First-principles data

compound; symmetry; expt.; theory; volume [Å³ per atom]
Ba2NdMoO6; #12; Ba2NdMoO6 (P-1): volume = 15.36 Å³/atom (diffraction); r2SCAN+U; 15.7
Mn2Se3S; #164; -; r2SCAN+rVV10; 20.2
La3MoN5; #140; -; r2SCAN; 15.7
ScNiGa; #74; -; PBEsol; 14.8